Calculations on Ag2SnF8 [C2/m] with r2SCAN yield an average QTAIM charge of Ag of 1.32 e, an average QTAIM charge of Sn of 2.85 e and an average QTAIM charge of F of -0.69 e.

Calculations on triclinic C10H9Cl2NO3 [P-1] with r²SCAN+rVV10 yield a calculated E_g^dir of 4.05 eV.

With PBEsol, we obtain for trigonal Sc2CuIn3 [P3m1] a second-order elastic constant C33 of 105.1 GPa, a second-order elastic constant C44 of 53.31 GPa, a Voigt-Reuss-Hill Poisson ratio ν_VRH of 0.264, an isotropic aggregate V_P of 4.491 km s⁻¹, a transverse acoustic velocity v_T in polycrystalline form of 2.544 km s⁻¹ and a Debye temperature derived from elastic moduli of 306.7 K.

Calculations on tetragonal EuRhGeH [P4/nmm] with r2SCAN yield a magnetization M of 1.7 μB/atom.

With HSE06, we obtain for monoclinic TlAg2Ga3Al4S12 [P2_1] a calculated E_g^dir of 3.65 eV.

With r2SCAN, we obtain for Na4Ce3SnS8 [R-3m] a Fermi-level DOS projected onto Ce 5d orbitals (per eV per Ce atom) of 0.048, a Fermi-level DOS projected onto Ce 4f orbitals (per eV per Ce atom) of 4.79, a Fermi-level DOS projected onto Sn 5s orbitals (per eV per Sn atom) of 0.39, a Fermi-level DOS projected onto Sn 5p orbitals (per eV per Sn atom) of 0.005 and a Fermi-level DOS projected onto S 3p orbitals (per eV per S atom) of 0.086.

With PBEsol+DMFT at 600 K with a fixed double counting, we obtain for tetragonal Sc4TiCo5 [P4/mmm] a percentage of magnetic-ion-derived states at the poorer edge of the DMFT gap E_g, reported as 0 if E_g is zero or set by a wide band of 0.00 %.

With r2SCAN, we obtain for tetragonal TiSb2 [I4/mcm] an occupation n_3d per Ti atom of 3.0, an occupied Ti 3d band center relative to the Fermi level of -1.77 eV, an occupation n_5s per Sb atom of 1.7, an occupied Sb 5s band center relative to the Fermi level of -9.61 eV, an occupation n_5p per Sb atom of 3.4 and an occupied Sb 5p band center relative to the Fermi level of -3.35 eV.

Calculations on a neutral gallium antisite on the silicon site in cubic RuCoGaSi [F-43m] (32-atom supercell) with HSE06 yield a mean density of states in a window of roughly ±0.4 eV centred on E_F of 0.217 states/eV per atom.

With HSE06@PBE, we obtain for cubic perovskite CsCdCl3 (ε_biax = +4.5% in the (001) plane) a calculated bandgap of 2.8 eV. As measured, unstrained CsCdCl3 (P63/mmc) has an optical gap of 4.75 eV (optical absorption).

With r²SCAN+rVV10, we obtain for orthorhombic Ba2OBr2 [Ibam] a mean Bader basin volume V_Bader of Ba of 27.8 Å³, a mean Bader basin volume V_Bader of O of 16.1 Å³ and a mean Bader basin volume V_Bader of Br of 41.5 Å³.

Calculations on a molybdenum interstitial in triclinic Nb2MoO8 [P1] (growth conditions most conducive to defect formation) with r²SCAN with HSE06 band edges (remark: further charges may be stable) yield a formation energy (charge +6, Fermi level at VBM) of -9.95 eV, a formation energy (charge +5, Fermi level at VBM) of -8.26 eV, a formation energy (charge +4, Fermi level at VBM) of -5.99 eV and a formation energy (charge +3, Fermi level at VBM) of -3.16 eV.

With r2SCAN, we obtain for orthorhombic Ti4N3 [Cmmm] a largest phonon frequency in the Brillouin zone of 637 cm-1, a phonon band centre of 390 cm-1, a Debye temperature from the mean phonon frequency of 747 K, a largest gap in the vibrational density of states (VDOS) of 94 cm-1, a zero-point vibrational energy (ZPVE) of 72.4 meV per atom and a specific heat c_v at 298 K of 0.553 J/(g K).

With r²SCAN+rVV10 with HSE06 band edges, we obtain for Ga2AsP (112) (P-4m2) [zincblende (110)] with a sodium chloride (110) (Fm-3m) overlayer, coincidence cell 3 a valence band offset of NaCl with respect to Ga2AsP of -3.88 eV and a conduction band offset of NaCl with respect to Ga2AsP of 1.05 eV.

Calculations on triclinic IrP2O7 [P-1] (evaluated at temperature T = 600 K) with r2SCAN yield a κ_lat (a axis) of 3.8 W/(m K), a b-axis lattice thermal conductivity of 3.3 W/(m K) and a c-axis lattice thermal conductivity of 3.1 W/(m K).

With r2SCAN, we obtain for VPt7 [I4/mmm] an EFG V_zz (V) of -2.72 ×10²¹ V/m², an EFG asymmetry (V) of 0.00, a magnitude of e²qQ/h at the V site of 3.42 MHz and a highest zero-field quadrupole resonance frequency of the V nuclei of 0.733 MHz.

Calculations on the (100) surface of ScAgSe2 [P212121] (6.0 Å film) with HSE06 yield an avg. NN distance r_NN of 2.597 Å, a distance between the top and bottom atomic planes of the slab of 4.418 Å and a closest atom–atom distance of 2.546 Å.

With r2SCAN, we obtain for rhombohedral Zr6RhPd [R-3] a mean atomic volume of 20 Å3/atom.

Calculations on strontium uranate (11-20) (R-3m) with a strontium titanate (110) (Pm-3m) overlayer with r²SCAN+rVV10 with HSE06 band edges yield a valence band offset of SrTiO3 with respect to SrUO4 of 0.96 eV and a conduction band offset of SrTiO3 with respect to SrUO4 of 0.94 eV.

With r²SCAN+U, we obtain for rhombohedral La2FeAlO6 [R-3] (evaluated at temperature T = 600 K) a phonon thermal conductivity in the a direction inside one 100 nm grain of 2.0 W/(m K), a b-axis lattice thermal conductivity of a single 100 nm grain of 2.0 W/(m K) and a lattice thermal conductivity along the c axis within a single 100 nm grain of 2.2 W/(m K).

With r2SCAN, we obtain for monoclinic Ba2Sr2CaTi5O15 [Pm] an elastic constant C11 of 241 GPa, an elastic constant C12 of 110 GPa, an elastic constant C13 of 84.0 GPa, an elastic constant C22 of 238 GPa, an elastic constant C23 of 104 GPa and an elastic constant C33 of 180 GPa.

Calculations on tetragonal Sc5Mg2Rh2Pd [P4/mbm] with r2SCAN yield an average QTAIM charge of Sc of 1.37 e, an average QTAIM charge of Mg of 0.63 e, an average QTAIM charge of Rh of -2.94 e and an average QTAIM charge of Pd of -2.24 e.

Calculations on Pm-3m TaIr3(100) on Fm-3m LaP(100) with r²SCAN+rVV10 yield a shortest nearest-neighbour distance across the interface of 2.45 Å and an interfacial dipole of 1.45 eV.

With PBEsol, we obtain for monoclinic MgBeSnPbAs4 [C2] a formation enthalpy of -0.1 eV atom⁻¹.

Calculations on tin on the niobium site in orthorhombic NbVO5 [Pnma] (sublattice concentration 1/4) with WC yield a calculated largest energy gap near the Fermi level of 2.069 eV and a calculated HOMO-LUMO energy gap ΔE_HL of 0.000 eV.

Calculations on p-type carriers in monoclinic Y4C7 [P2_1/c] with r²SCAN + spin-orbit coupling (remark: The undoped crystal's own electrons and holes change the coefficient by 10 μV/K or more up to 10¹⁹ per cm³ at 900 K, and the second set's often at heavier doping and lower temperature too. Those values hang on the gap, and on giving electrons and holes the same relaxation time. r2SCAN usually makes a gap too narrow. HSE06 gives these bands a gap of 1.19 eV) yield a Seebeck coefficient at 300 K and a carrier concentration of 1e+18 cm⁻³ of 474 μV K⁻¹, a Seebeck coefficient at 300 K and a carrier concentration of 1e+19 cm⁻³ of 284 μV K⁻¹ and a Seebeck coefficient at 300 K and a carrier concentration of 1e+20 cm⁻³ of 137 μV K⁻¹.

Calculations on tetragonal La2TiAu3Ge4 [P-4m2] with r2SCAN yield a magnitude of the spin contribution to the titanium magnetic moment in the presence of SOC of 0.72 μB and a spin contribution to the total magnetic moment with SOC of 1.11 μB per formula unit.

Calculations on rhombohedral KLi6BiO6 [R-3m] (evaluated at temperature T = 600 K) with r2SCAN yield a wavenumber below which modes carry 50% of the heat in a polycrystal with 100 nm grains of 74 cm-1 and a wavenumber below which modes carry 90% of the heat in a polycrystal with 100 nm grains of 403 cm-1.

With r²SCAN+rVV10, we obtain for I41/amd Sn(100) on Pnma TiSi(001) a work of separation per unit area of 1.60 J/m^2, a shortest nearest-neighbour distance across the interface of 2.70 Å and an interfacial contact potential of 0.101 eV.

Calculations on orthorhombic Sr2MoO4 [Pbca] with HSE06 yield a largest unsigned sphere-projected magnetic moment among molybdenum sites of 0.96 μB.

With r2SCAN, we obtain for Mg4Co [Ibam] an elastic constant C11 of 62.4 GPa, an elastic constant C12 of 34.2 GPa, an elastic constant C13 of 24.1 GPa, an elastic constant C22 of 112 GPa, an elastic constant C23 of 9.9 GPa and an elastic constant C33 of 125 GPa.

Calculations on triclinic TlCu2SnF8 [P-1] with r2SCAN yield an energy above the convex hull of 79 meV per atom, a cohesive energy per atom of 3.78 eV atom⁻¹, a ρ of 5.47 g/cm3 and a ΔH_f (incl. SOC) of -2.078 eV atom⁻¹.